Computed values

Within r2SCAN meta-GGA, CrPuO4(OH)2 [P-1] is found to have an energy of formation of -1.93 eV per atom.

Within r2SCAN meta-GGA, Sc2Ga3 [Fdd2] is found to have an interband ε2 (3 eV) of 15 and an interband ε2 (5 eV) of 12.

B5N2P2As [I-4m2] (under 5 GPa pressure) was studied in BEEF-vdW, where its lowest optical phonon at the zone centre (negative if imaginary) equals 168.0 cm⁻¹.

SbSeBr [Cmc21] was studied in DFT-LDA, where its volume equals 28.2 Å³ per atom.

BaGe2As2 [P42mc] (evaluated at temperature T = 300 K) was studied in r2SCAN+rVV10, where its lattice thermal conductivity within one 100 nm grain (a) equals 1.0 W/(m K), its lattice thermal conductivity within one 100 nm grain (b) equals 1.0 W/(m K) and its lattice thermal conductivity within one 100 nm grain (c) equals 0.99 W/(m K).

BiMnIn2Se6 [C2/c] was studied in r2SCAN+rVV10, where its elastic constant (C44) equals 22.6 GPa, its elastic constant (C55) equals 18.6 GPa, its elastic constant (C66) equals 4.5 GPa, its elastic constant (C15) equals -2.4 GPa, its elastic constant (C25) equals 0.8 GPa and its elastic constant (C35) equals -7.9 GPa.

Within r2SCAN+U, Cu2TaNbO6 [C2] is found to have a net moment of 0.00 μB per atom.

LaCrO4 (lanthanum chromate(V)) [I41/amd] was studied in r2SCAN+U and HSE06, where its strongest infrared line equals 716 cm-1, its strongest infrared line's intensity equals 3080 km/mol, its total infrared intensity equals 5986 km/mol and its highest polar longitudinal frequency equals 954 cm-1.

C6H4ClN3 [Fdd2] was studied in r2SCAN+rVV10, where its mean Bader charge (C) equals 0.13 e, its mean Bader charge (H) equals 0.09 e, its mean Bader charge (N) equals -0.44 e and its mean Bader charge (Cl) equals 0.20 e.

In experiments on TiS2 (C6 (CdI2 type), P-3m1), the optical gap is 0.7 eV (298 K, near-stoichiometric, slightly Ti-rich). TiS2 (titanium disulfide) [R-3m] was studied in HSE06+D3, where its theoretical band gap equals 0.42 eV.

K2CaH3F [Immm] was studied in r2SCAN meta-GGA, where its hole mass (along c) equals 1.4 m_e, its hole mass (along a) equals 2.2 m_e and its hole mass (along b) equals 9.7 m_e.

Within GGA-PBEsol, Be2Nb2O7 [P-1] is found to have a net moment of 0.00 μB per atom.

Within r2SCAN with HSE06 band edges, the Sc3Fe/amorphous HfO2 interface (remark: a learned potential made the glass; doubtful) is found to have a hole barrier of 4.461 eV.

ordered Ba0.5Sr0.5Al2 [Imm2] was studied in r2SCAN meta-GGA, where its field gradient Vzz (Ba) equals 10.2 ×10²¹ V/m², its field gradient's asymmetry (Ba) equals 0.38, its quadrupole coupling size (Ba) equals 58.4 MHz, its highest NQR line (Ba) equals 29.9 MHz, its field gradient Vzz (Sr) equals 3.83 ×10²¹ V/m² and its field gradient's asymmetry (Sr) equals 0.42.

Experiment gives SrH2 (Pnma) a volume of 14.93 Å³/atom (293 K, diffraction). Within AM05, SrH2 (strontium hydride) [P63/mmc] is found to have a volume of 13.8 Å³ per atom.

HfNb2Zn [P4/mmm] was studied in r2SCAN meta-GGA, where its mean interband ε2 from 800 to 2500 nm equals 54.

Within r2SCAN+U, CoMnO3 [C2/m] is found to have a site moments (Co) of 2.50 μB and a site moments (Mn) of -2.51 μB.

Ba7Pt(BO3)6 [R-3] was studied in r2SCAN meta-GGA, where its energy of formation equals -2.80 eV per atom.

Within HSE06 + SOC, electrons in BiSc3(BO3)4 [R32] is found to have a highest power factor over relaxation time (300 K) of 8.6 ×10¹⁰ W/(m K² s), a highest power factor over relaxation time (600 K) of 13 ×10¹⁰ W/(m K² s) and a highest power factor over relaxation time (900 K) of 14 ×10¹⁰ W/(m K² s).

Bi6AtO12 [R-3] was studied in r2SCAN+rVV10, where its magnetisation equals 0.039 T.

Within r2SCAN meta-GGA, Ru3Nb on amorphous Al2O3 (remark: a learned potential made the glass) is found to have a work function of the parted electrode of 4.256 eV and a unrelaxed work of separation of 2.077 J/m².

Within HSE06+D3(BJ), NbSeSH [R3m] (superlattice, 1/1 stacking) is found to have a volume of 14.7 Å³ per atom.

Zr2CoNiSi2 [R-3m] was studied in HSE06 hybrid DFT, where its density of states within about 0.2 eV of the Fermi level equals 0.533 states/eV per atom.

Within r2SCAN meta-GGA, LiAlMo2O8 (lithium aluminum molybdate) [P-1] is found to have an energy of formation of -2.42 eV per atom.

Mg6Ir5In [Cmmm] was studied in r2SCAN meta-GGA, where its volume equals 15.5 Å³ per atom.

Within HSE06 hybrid DFT, CrBON [Pmc21] is found to have a theoretical least direct gap of 2.43 eV.

Within r2SCAN+rVV10, TaFe2B2 [Cmmm] is found to have a largest atomic moment of 2.47 μB, a magnetisation of 0.00 T, a size of the spin polarisation at Fermi level of 0.00 % and a lead of parallel spins over the best other order of -73 meV per magnetic atom.

Ca2PdZn16 [R3m] was studied in r2SCAN meta-GGA, where its plasma frequency equals 4.38 eV, its rms Fermi velocity equals 6.36 ×10⁵ m/s, its resistivity times mean free path equals 17.5 ×10⁻¹⁶ Ω m², its lowest plasma frequency equals 4.12 eV, its highest plasma frequency equals 4.87 eV and its resistivity times mean free path along best axis equals 14.4 ×10⁻¹⁶ Ω m².

Y8InSe4 [I4/m] was studied in r2SCAN+rVV10, where its electrons per atom (filled shells, Y 4d) equals 2.1, its band centre from the Fermi level (filled shells, Y 4d) equals -2.02 eV, its electrons per atom (filled shells, In 5s) equals 1.2, its band centre from the Fermi level (filled shells, In 5s) equals -5.64 eV, its electrons per atom (filled shells, In 5p) equals 2.6 and its band centre from the Fermi level (filled shells, In 5p) equals -1.75 eV.

Within HSE06 hybrid DFT, MnWO3 [R-3] is found to have a theoretical band gap of 0.64 eV.

Eu3BiV4O16 [C222] was studied in r2SCAN meta-GGA, where its electrons per atom (filled shells, Eu 5d) equals 1.1, its band centre from the valence band top (filled shells, Eu 5d) equals -2.85 eV, its electrons per atom (filled shells, Eu 4f) equals 6.1, its band centre from the valence band top (filled shells, Eu 4f) equals -1.00 eV, its electrons per atom (filled shells, Bi 6s) equals 1.8 and its band centre from the valence band top (filled shells, Bi 6s) equals -7.34 eV.

Within r2SCAN meta-GGA, CuNbO3 [P-1] is found to have a field gradient Vzz (Cu) of 7.04 ×10²¹ V/m², a field gradient's asymmetry (Cu) of 0.59, a quadrupole coupling size (Cu) of 37.4 MHz, a highest NQR line (Cu) of 19.8 MHz, a field gradient Vzz (Nb) of 7.72 ×10²¹ V/m² and a field gradient's asymmetry (Nb) of 0.49.